First-principles data

At the r2SCAN+rVV10 level, MgIn$_2$SnAs$_4$ (space group I-42m, tetragonal) shows a linear pressure coefficient of E$_g$ of 90.2 meV/GPa, a calculated dE_g/d ln V of -5.20 eV, a calculated volume deformation potential of the minimum direct band gap of -5.20 eV and a B of 57.6 GPa.
According to hybrid DFT (HSE06), H$_\text{i}$ in Ga$_2$TeSe$_4$ (space group I4/m, tetragonal) (remark: further charges may be stable) has a (+1/-1) thermodynamic transition level above the valence band edge of 1.44 eV and a (+1/-1) thermodynamic transition level below the conduction band edge of 0.76 eV.
According to DFT (r2SCAN), CaIn$_2$O$_4$ (space group Pnma, orthorhombic) (at a temperature of 300 K) has an a-axis lattice thermal conductivity of a single 100 nm grain of 1.8 W/(m·K), an intragranular κ$_{lat}$ along the b axis (grain size 100 nm) of 4.5 W/(m·K) and a κ$_L$ along c in a single 100 nm grain of 1.9 W/(m·K).
According to hybrid DFT (HSE06), PtGe$_3$P$_2$ (space group P1, triclinic) has a calculated E$_g$ (direct) of 0.94 eV, a calculated band gap including spin-orbit coupling of 0.43 eV and a calculated direct band gap with SOC of 0.96 eV.
At the r2SCAN+rVV10 level, Y6IrBi2 (space group P-62m, #189) shows a total spin magnetic moment with spin-orbit coupling of 3.27 μB per formula unit.
According to r2SCAN with HSE06 band edges, S$_\text{i}$ in Ca$_3$SeS$_2$ (space group P-3m1, trigonal) (at the defect's most favorable μ limit) (remark: further charges may be stable) has an E$_{form}$ (E$_F$ at midgap) of 1.94 eV.
According to PBEsol+D3(BJ), NaBaBi (space group F-43m, cubic) has a V/N of 39.7 Å³ per atom. Measurements on NaBaBi (P-62m) find a volume of 36.16 Å³/atom (diffraction).
According to r2SCAN+rVV10, RbZnSnCl$_5$ (space group C2/c, monoclinic) has a distance to the convex hull of 50 meV atom⁻¹, an E$_{coh}$ of 3.12 eV per atom, a density of 3.06 g/cm^3 and a ΔH$_f$ (incl. SOC) of -1.547 eV per atom.